Calculated properties

| Crystal | Space group | Case | Functional | Remark | Result | experimental value |
|---|---|---|---|---|---|---|
| orthorhombic Sc₆IrCo₅ | Cmmm, #65 | +1.5% uniaxial strain along [001] | HSE12s | - | theoretical bandgap energy 0.0 eV | - |
| ZnAlON | Pca21 | - | r2SCAN | - | bulk modulus divided by modulus of rigidity 2.15; longitudinal sound velocity 7.88 km s⁻¹; transverse sound velocity 4.22 km s⁻¹; Debye sound velocity vD 4.71 km s⁻¹; θD 630 K; minimum lattice thermal conductivity 1.8 W m-1 K-1 | - |
| cubic BiCoSe | P2₁3, #198 | I_Se, in the growth that favours it most | r2SCAN with HSE06 band edges | - | midgap formation energy 1.60 eV | - |
| rhombohedral strontium orthovanadate | R3̄m, #166 | - | PBE0 | - | theoretical bandgap energy 6.1 eV | optical gap = 3.75 eV (powder, diffuse reflectance edge) |
| TiTaNi4 | P4/mmm | - | r2SCAN | - | Ta NQCC (absolute value) 441 MHz; maximum tantalum nuclear quadrupole resonance (NQR) frequency 94.5 MHz | - |
| tetragonal Mn₂Fe₄Al₂C | P4/mmm, #123 | - | r2SCAN | - | bare Drude plasma energy 4.08 eV; minimum unscreened ħω_p over polarizations 3.44 eV; lowest plasmon energy ħω_pl 17.40 eV; plasmonic figure of merit −ε′/ε″ at 633 nm 0.09; solar energy absorption of an opaque layer 44 %; light transmittance τv of a 10 nm layer 25 % | - |
| tetragonal HfZrNb₂Si₂ | I4mm, #107 | Al_Si (next to 4 Hf, 4 Nb and 1 Zr), 1 in 10 | MACE-MPA-0 (machine-learned potential) | - | energy of substitution 1.2 eV | - |
| Zn4In2As3I5 | Pmm2 | - | r2SCAN | - | minimum eigenvalue of the hole effective-mass tensor 0.09 m0; DOS effective mass md* for holes 0.68 m0; VB1–VB2 splitting at the VBM 0.73 eV; minimum splitting between the top two valence bands near the VBM 0.65 eV; energy separation between the VBM and the opposite-spin valence band edge 0.00 eV | - |
| film of tetragonal TaMoN(001) on cubic AgSbF₆(100) | - | - | r2SCAN+rVV10 with HSE06 band edges | this method failed a lab check: a barrier's change between two metals on one substrate | Schottky barrier to the conduction band 0.11 eV; Schottky barrier to the valence band 3.22 eV | - |
| hexagonal Y₃AgSiS₇ | P6₃, #173 | - | r2SCAN | - | E(VB) − E(VB−1) 0.00 eV | - |
| cubic AlTi₂O₄ | Fd3̄m, #227 | - | r2SCAN | - | net magnetic moment μ 0.0 Bohr magnetons per atom | - |
| tetragonal SrCaSi₄ | I4̄m2, #119 | - | r2SCAN | - | ρλ figure of merit along the worst transport axis 33.6 ×10⁻¹⁶ Ω m² | - |
| monoclinic Rb₃Tl₂I₅ | C2/m, #12 | Te_I, site 2c at 0 0 0.5 | r2SCAN+rVV10 with HSE06 band edges | - | acceptor level (0/−1) above Ev 1.57 eV; acceptor level (0/−1) below Ec 2.23 eV | - |
| diamond-cubic Ge | Fd-3m | electrons | HSE06 + SOC | - | S at carrier concentration 1e+18 cm⁻³ and T = 300 K -421 uV/K; S at carrier concentration 1e+19 cm⁻³ and T = 300 K -229 uV/K; S at carrier concentration 1e+20 cm⁻³ and T = 300 K -77 uV/K; S at carrier concentration 1e+21 cm⁻³ and T = 300 K -32 uV/K | - |
| Li7MgMn6Se7Br7 | P3 | - | r2SCAN+U+rVV10 | - | bulk modulus B 34 GPa | - |
| Nb₂AlC MAX phase | - | - | revPBE+D3 | without LO-TO splitting | top zone-centre optical mode 662 cm⁻¹ | - |
| cubic Ni₅Se₈ | F4̄3m, #216 | - | r2SCAN | - | 400–700 nm absorption cross section per volume of a sphere in water in the small-particle limit 22 μm²/μm³; 700–1350 nm absorption cross section per volume of a sphere in water in the small-particle limit 5.8 μm²/μm³ | - |
| triclinic CdH₁₀C₈O₁₂ | P1̄, #2 | free carriers (electrons) | HSE06 + SOC | - | S at carrier concentration 1e+18 cm⁻³ and T = 300 K -694 uV/K; S at carrier concentration 1e+19 cm⁻³ and T = 300 K -495 uV/K; S at carrier concentration 1e+20 cm⁻³ and T = 300 K -296 uV/K; S at carrier concentration 1e+21 cm⁻³ and T = 300 K -88 uV/K | - |
| tetragonal Ag₂PdF₆ | P4₂/mnm, #136 | - | r2SCAN | - | wavenumber shift per unit pressure of the highest-lying mode 3.1 cm-1/GPa; Grüneisen parameter of the highest-frequency mode 0.33; lowest mode Grüneisen constant from 50 cm-1 upwards -0.65; modulus of volume elasticity 59 GPa | - |
| tetragonal KNi₄Ge₃ | P4/mmm, #123 | - | r2SCAN | - | density 5.90 g/cm³; signed distance to the hull of all other phases (positive above) 132 meV atom⁻¹; E_coh 4.02 eV atom⁻¹; density of states at the Fermi energy 0.38 per eV per atom | - |
| trigonal CaAu₆Bi₂ | P3m1, #156 | - | r2SCAN | - | net magnetic moment μ 0.0 Bohr magnetons per atom | - |
| monoclinic YBiO₃ | C2/m, #12 | - | HSE06 | - | theoretical bandgap energy 3.3 eV | YBiO3 (defective fluorite-type cubic, Fm-3m): smallest direct gap = 3.6 eV (film, spectroscopic ellipsometry and optical transmission) |
| tetragonal Fe₂CoCuN | P4/mmm, #123 | - | r2SCAN | - | bare Drude plasma energy 3.59 eV; minimum unscreened ħω_p over polarizations 3.31 eV; lowest plasmon energy ħω_pl 12.65 eV; solar energy absorption of an opaque layer 49 %; light transmittance τv of a 10 nm layer 30 %; spectral extent of optical hyperbolicity 0.00 eV | - |
| orthorhombic Cu₂InF₆ | Pnnm, #58 | - | r2SCAN | - | n-type DOS effective mass 12 m0; effective density of states in the conduction band at 300 K 1e+21 cm^-3; CB1–CB2 separation within the CBM spin channel 0.00 eV; ΔE from CBM to opposite-spin CBM 0.57 eV; mh* 12 m0; DOS effective mass m*_DOS (holes) 10 m0 | - |